Calculated properties

## strontium titanium oxide (SrTiO₃) [P2₁/m, no. 11], (1 0 0) surface plane, 16.1 Å film
HSE06 results
calculated lowest direct band-gap energy E_dir: 5.082 eV
expt.: bulk SrTiO3 (cubic perovskite, Pm-3m): smallest direct gap = 3.77 eV (single crystal, 300 K, spectroscopic ellipsometry)

## ordered Sn₀.₆₂₅Ge₀.₃₇₅O [P4mm, no. 99], -2.4% biaxial strain in the (001) plane
rev-vdW-DF2 results
calculated lowest direct band-gap energy E_dir: 1.613 eV